Simulation summary

r2SCAN+rVV10 gives cinnabar-type HgSe an average linear thermal expansion coefficient at 300 K of 18.7 10⁻⁶/K, a Gruneisen constant at 300 K of 0.90, a thermal pressure coefficient at 300 K of 1.4 MPa/K, a relative volume increase due to zero-point motion of 0.17 % of volume, a 300 K volume of 26.56 Å^3/atom and a crystal density (300 K) of 8.74 g/cc. When HgSe (F-43m) is measured, the Grüneisen parameter is 0.17 (high-temperature value, thermal expansion) and the volume is 28.15 Å³/atom (diffraction). When HgSe (cubic, F-43m) is measured, the density is 8.21 g/cm³ (298 K). When HgSe (sphalerite, F-43m) is measured, the linear thermal expansion coefficient is 5.46 10⁻⁶/K (300 K).
r2SCAN predicts that Ni2MnGa [I4/mmm] has an average linear thermal expansion coefficient at 300 K of 12.3 10⁻⁶/K, a Gruneisen constant at 300 K of 1.84, a thermal pressure coefficient at 300 K of 5.9 MPa/K, a relative volume increase due to zero-point motion of 0.55 % of volume and a 300 K volume of 12.14 Å^3/atom.